Simulation summary

Q: What does MEAM (force field) give for B2 PdCu?
A: The volume is 12.7 Å3/atom.
Experimentally, it has a volume of 13.34 Å³/atom (diffraction).

Q: What does r²SCAN + spin-orbit coupling give for (C4H6O2N2)(C2H2O4)·2H2O in P-1?
A: The band gap Eg including spin-orbit coupling (r2SCAN) is 4.07 eV.

Q: What does r2SCAN give for InAl3Sb4 in P-43m?
A: The powder SHG coefficient is 77.2 pm/V, the max. d_SHG (all polarizations parallel) is 105 pm/V, the index of refraction (n) is 3.316 and the Miller δ is 0.077 pm/V.

Task: estimate the r2SCAN result for the 119Sn Mössbauer spectrum of PtAu14Sn in Amm2.
Answer: Sn Mössbauer shift δ (w.r.t. CaSnO3 or SnO2) 1.93 mm/s, nuclear quadrupole splitting of Sn 0.67 mm/s, electric field gradient (EFG) Vzz at tin nuclei -7.79 ×10²¹ V/m² and asymmetry parameter of the electric field gradient at Sn 0.45

Task: estimate the r²SCAN+rVV10 result for a-As23Sb23Se54 (remark: a learned potential made the glass).
Answer: phonon heat capacity Cv(100 K) in the harmonic approximation 0.209 J/(g K), phonon heat capacity Cv(150 K) in the harmonic approximation 0.243 J/(g K), phonon heat capacity Cv(200 K) in the harmonic approximation 0.259 J/(g K), phonon heat capacity Cv(250 K) in the harmonic approximation 0.267 J/(g K), phonon heat capacity Cv(300 K) in the harmonic approximation 0.272 J/(g K) and phonon heat capacity Cv(400 K) in the harmonic approximation 0.277 J/(g K)

Q: What does r2SCAN give for pyrite-type CdS2 in Pa-3?
A: The per-axis rms displacement of Cd atoms from equilibrium at 298 K is 0.120 Å and the per-axis rms displacement of S atoms from equilibrium at 298 K is 0.100 Å.

Q: What does r2SCAN give for CsAl(CN2)2 in Fdd2 (non-spin-polarized)?
A: The volume is 20.5 Å3/atom.

Q: What does r²SCAN+rVV10 give for Li2ThI6 in P-31c?
A: The 6d-projected electron count per Th site in the occupied bands is 2.3, the 5f-projected electron count per Th site in the occupied bands is 0.6, the centre of gravity of the occupied Th 5f states with respect to the top of the valence band is -0.70 eV, the 5p-projected electron count per I site in the occupied bands is 5.3 and the centre of gravity of the occupied I 5p states with respect to the top of the valence band is -1.17 eV.

Q: What does r²SCAN shifted to the HSE06 gap give for Sr2PtTiO6 in I4/m?
A: The RI (long-wavelength limit) is 2.35, the ε_inf is 5.53, the index of refraction at 589 nm is 2.47, the zero-frequency electronic birefringence Δn(0) is 0.011, the Δn at 589 nm is 0.021 and the direct absorption onset at α = 1 μm⁻¹ is 2.92 eV.

Task: estimate the r2SCAN result for Pr3Sm2Ge3(110) in P4/m.
Answer: γ_surf 1.03 J/m²

Q: What does HSE06 + spin-orbit coupling give for electrons in Cu2CdSnSe3S in Cm?
A: The S at carrier concentration 1e+18 cm⁻³ and T = 300 K is -212 uV/K, the S at carrier concentration 1e+19 cm⁻³ and T = 300 K is -71 uV/K and the S at carrier concentration 1e+20 cm⁻³ and T = 300 K is -23 uV/K.

Q: What does r²SCAN+rVV10 give for Yb(OH)2Cl in Pnma?
A: The B0 is 64 GPa.

Task: estimate the HSE06 result for MgTi2VO6 in R3.
Answer: calculated VBM–CBM gap 1.51 eV

Task: estimate the HSE06 result for LiRa2AtO6 in Fm-3m.
Answer: calculated direct gap Eg^dir 2.35 eV, calculated band gap including spin-orbit coupling 2.39 eV and calculated minimum direct band gap with spin-orbit coupling 2.39 eV

Q: What does r2SCAN give for SrTe2O6 in P312?
A: The hole effective mass mh* in the (001) plane is 3.3 m_e and the hole mass parallel to the c-axis is 6.2 m_e.

Task: estimate the r²SCAN+rVV10 result for cubic PbS(100) with a tetragonal PbTiO3(210) overlayer.
Answer: ideal work of separation 0.851 J/m², shortest interatomic distance across the interface 2.29 Å and interface dipole potential -0.00769 eV

Task: estimate the r²SCAN+rVV10 result for Bi2Sn3Te6 in R3m.
Answer: minimum tin–tellurium bond distance d_min 2.97 Å and minimum bismuth–tellurium bond distance d_min 3.07 Å

Q: What does r²SCAN+rVV10 with HSE06 band edges give for a N-on-Te substitution in Sr3Te2S in I4/mmm?
A: The no. of unpaired electrons for defect charge 0 is 1 and the no. of unpaired electrons for defect charge -1 is 0.00.

Q: What does r2SCAN give for TiNbFe4 in F-43m?
A: The volume is 13.4 Å3/atom.

Q: What does r2SCAN give for MgB4 in Pnma?
A: The direction-averaged coefficient of linear thermal expansion (CLTE) at 300 K is 5.7 ppm/K, the mean linear CTE at 300 K (full QHA) is 5.9 ppm/K, the mode-averaged Grüneisen parameter ⟨γ⟩ at T = 300 K is 1.05, the thermal pressure slope αV·KT at 300 K is 2.7 MPa/K, the ZPE-induced relative change in equilibrium volume is 1.23 % of volume and the V(300 K) is 9.02 Å3/atom.
Experiment gives MgB4 (Pnma) a volume of 9.04 Å³/atom (diffraction).

Q: What does revPBE give for SrBi2Nb2O9 in Cmc2_1?
A: The highest Γ phonon frequency (with NAC) is 831 cm-1.

Task: estimate the r²SCAN+rVV10 result for the 189Os Mössbauer spectrum of Na2TlOsBr8 in P2/m.
Answer: δ(Os) relative to the ¹⁸⁹Ir source 1.50 mm/s

Task: estimate the rev-vdW-DF2 result for CuNbO3 in C2/m (+1.6% biaxial strain in the (001) plane).
Answer: calculated Eg^dir 1.025 eV
Experiment gives unstrained CuNbO3 (C2/m) a smallest direct gap of 2.09 eV (powder, diffuse reflectance).

Q: What does PBEsol give for Au2InSn7 in P1?
A: The formation energy per atom is -0.13 eV atom⁻¹.

Task: estimate the r2SCAN result for BaCo2Al3 in Cmcm.
Answer: minimum cobalt–aluminum bond distance d_min 2.49 Å and minimum barium–aluminum bond distance d_min 3.34 Å

Q: What does HSE06 give for Nb5Mo4 in I4/mmm (remark: doubtful: it includes the strain energy of another functional's geometry)?
A: The formation energy per atom is -0.12 eV atom⁻¹.

Q: What does r2SCAN give for Zn2In2F7 in C2/m?
A: The CIELAB lightness is 35, the colour parameter a* is 3, the b* value is -11 and the C* is 11.

Task: estimate the PBE0@PBE result for a nanosheet of BiSbTe2Se.
Answer: calculated widest gap in the density of states around EF 1.659 eV and calculated electronic gap between occupied and empty levels 1.659 eV

Q: What does HSE06 give for monoclinic LaTaO4(100) (O-terminated, with LaO beneath, from the bulk band edges)?
A: The surface ionisation energy is 6.98 eV.

Q: What does HSE06 give for AgZn2GaS4 in I-42m?
A: The calculated direct gap Eg^dir is 2.72 eV and the calculated band gap including spin-orbit coupling is 2.71 eV.

Task: estimate the r²SCAN+rVV10 result for TlLaZnTe3 in Cmcm.
Answer: ⟨q_Bader⟩(Tl) 0.53 e, ⟨q_Bader⟩(La) 1.72 e, ⟨q_Bader⟩(Zn) 0.49 e and ⟨q_Bader⟩(Te) -0.91 e

Q: What does HSE06 give for LiLaNI in R3m?
A: The calculated VBM–CBM gap is 3.16 eV.